* delta-aluminum oxyhydroxide (Pmn21, No. 31): DFT-PBE modulus of elasticity in shear (isotropic) 130 GPa, Young's modulus of a randomly oriented polycrystal 302 GPa, effective isotropic Poisson ratio 0.167, elastic stiffness constant C11 393 GPa, elastic stiffness constant C12 67.0 GPa, elastic stiffness constant C13 97.0 GPa [measured: shear modulus 145.2 GPa (single crystal, Brillouin scattering)]
* Mg3Ir (Pnma, No. 62): DFT-r2SCAN minimum magnesium–iridium bond distance d_min 2.68 angstrom
* Te2SeO7 (Pmn21), C on O's site, site 2a at 0 0.66 0.56: DFT-HSE06 charge-state transition level (+2/0) referenced to the VBM 1.98 eV, charge-state transition level (+2/0) under the CBM 2.57 eV, charge-state transition level (0/-1) referenced to the VBM 2.34 eV, charge-state transition level (0/-1) under the CBM 2.20 eV, charge-state transition level (-1/-2) referenced to the VBM 2.74 eV, charge-state transition level (-1/-2) under the CBM 1.81 eV
* HfTi4Al (Cmmm, No. 65): DFT-r2SCAN bulk modulus under hydrostatic loading 101 GPa
* orthorhombic zinc germanium nitride, germanium vacancy defect, assuming phase equilibrium with the bulk decomposition products: r²SCAN with HSE06 band edges (remark: further charges may be stable) formation energy E_f of the defect with charge -2 for a Fermi level at the top of the valence band 12.03 eV, formation energy E_f of the defect with charge -3 for a Fermi level at the top of the valence band 15.02 eV, formation energy E_f of the defect with charge -4 for a Fermi level at the top of the valence band 18.36 eV
* MgSc3In2, (110)-oriented film, ≈8 Å thick, In → Tl substitution at the outermost In sites: DFT-PBEsol vacuum work function 3.98 eV
* VCo2Zn (P4/mmm, No. 123): PET-OMat-S (machine-learned potential) (remark: doubtful: the cell is unstable against strain in DFT) B0 170 GPa
* Fe2TiSi (Fm-3m), at 300 K: DFT-r2SCAN phonon frequency at which cumulative κ_lat reaches 50% of the total 209 1/cm, phonon frequency at which cumulative κ_lat reaches 90% of the total 305 1/cm
* Eu5Rh2 (C2/c, No. 15): DFT-r2SCAN d(log moment)/d(log volume) 0.00, bulk modulus under hydrostatic loading 34.8 GPa
* La2MgRh4Ge3 (P-4m2), (111) surface: DFT-r2SCAN γ_surf 1.32 J/m2
* CsNaTiO3 (Cmcm, No. 63), antisite titanium on the sodium sublattice: r²SCAN with HSE06 band edges ZPL for capture of a valence-band hole (initial charge state +2) 3.11 eV, Franck-Condon shift dFC for capture of a hole by a center of charge +2 1.25 eV, average phonon energy ⟨ħω⟩ for hole trapping at a defect of charge +2 68 meV, Huang–Rhys factor (lower bound) for hole capture in the +2 charge state 18.3, classical barrier ΔEb for non-radiative hole capture in the +2 charge state 0.69 eV, free-to-bound emission peak (radiative hole capture, initial q = +2) 1.86 eV
* mercurous sulfate (P2/c, No. 13), n-type carriers: r²SCAN + SOC maximum power factor divided by relaxation time at 300 K 3.1 ×10¹⁰ W/(m K² s), maximum power factor divided by relaxation time at 600 K 8.4 ×10¹⁰ W/(m K² s), maximum power factor divided by relaxation time at 900 K 15 ×10¹⁰ W/(m K² s)